First-principles data

Task: estimate the a hybrid's calculation of manganese's light (HSE06 ΔSCF on r2SCAN+U's structure, scaled to measurement) result for MgZnGaS3Cl (P21/c).
Answer: energy of Mn²⁺'s emission 1.57 eV